First-principles data

| crystal | space group | system | functional | remark | result | measured |
|---|---|---|---|---|---|---|
| Sc2CSe | P63/mmc | - | r2SCAN meta-GGA | - | maximum ρλ over the transport axes 250 ×10⁻¹⁶ Ω m² | - |
| HfTiAg | P4/mmm | - | HSE06 hybrid DFT | doubtful: it includes the strain energy of another functional's geometry | energy relative to the I4mm phase 3.89 meV/atom | - |
| wurtzite BP | - | - | PET-OMAD-S (machine-learned potential) | without LO-TO splitting | highest optical phonon frequency at Γ 790 cm-1 | BP (zinc blende, F-43m): highest zone-centre phonon = 794 cm⁻¹ (300 K, Raman scattering) |
| CrNi2Pd | P4/mmm | - | r2SCAN meta-GGA | - | magnetization 0.17 T; electron spin polarisation at εF -41 % | - |
| Cu2ZnSiTeS3 | Cm | - | r2SCAN meta-GGA | - | relative change in cell parameter a (%) for a relative volume change of 1% 0.31; Δb/b (%) per 1% ΔV/V 0.38; Δc/c0 in percent at a ΔV/V0 of 1% 0.30 | - |
| NaGaGe2O6 | C2/c | electrons in the conduction band | r²SCAN + SOC | - | (S²σ/τ)_max at T = 300 K 2.4 ×10¹⁰ W/(m K² s); (S²σ/τ)_max at T = 600 K 6.7 ×10¹⁰ W/(m K² s); (S²σ/τ)_max at T = 900 K 12 ×10¹⁰ W/(m K² s) | - |
| Zr3Co3ZnHg2 | Amm2 | - | HSE06 hybrid DFT | - | net magnetic moment μ 0.33 μB/atom | - |
| Rb3Na2UF9 | P-3m1 | - | r²SCAN+U | - | EFG tensor eigenvalue Vzz for Na -0.076 ×10²¹ V/m²; electric field gradient asymmetry η at the sodium nucleus 0.00; absolute value of the nuclear quadrupole coupling constant of sodium 0.192 MHz; highest Na NQR frequency 0.096 MHz | - |
| NaInHfF6 | P312 | - | HSE06+BSE | - | binding energy of the first direct exciton 0.967 eV; excitation energy of the lowest-lying bright excitonic state 4.338 eV; index of refraction n at a wavelength of 589 nm accounting for electron-hole attraction 1.752 | - |
| SrPt2CuAl | I-4m2 | - | r2SCAN meta-GGA | - | ħω_p (intraband, unscreened) 4.86 eV; smallest eigenvalue of the unscreened plasma frequency tensor 4.59 eV; lowest volume plasmon energy Ep 12.82 eV; negative of the ratio of the real to the imaginary part of the permittivity at 633 nm 0.18; total solar absorptance of an opaque surface 40 %; luminous transmittance T_lum for a 10 nm thin film 30 % | - |
| BaPtGa | P213 | (001) facet, 3.4 Å film | r²SCAN+rVV10+SOC | doubtful: it includes the strain energy of another functional's geometry | surface energy 0.97 J/m^2 | - |
| PdPt2AgB | P4/mmm | - | r2SCAN meta-GGA | - | Pd 4d partial density of states at the Fermi level per eV per Pd atom 0.14; Pt 5d partial density of states at the Fermi level per eV per Pt atom 0.079; Ag 4d partial density of states at the Fermi level per eV per Ag atom 0.014; B 2p partial density of states at the Fermi level per eV per B atom 0.069 | - |